Calculated properties

cubic Laves phase YNi2
functional: DFT (PBEsol)
Poisson's ratio (Hill average): 0.324
longitudinal speed of sound in a polycrystal: 5.111 km/s
transverse speed of sound in a polycrystal: 2.606 km/s
elastic Debye temperature: 354.9 K
experimental value: YNi2 (F-43m): Debye temperature 295 K (polycrystal, calorimetric, Cp/T against T² below 4 K)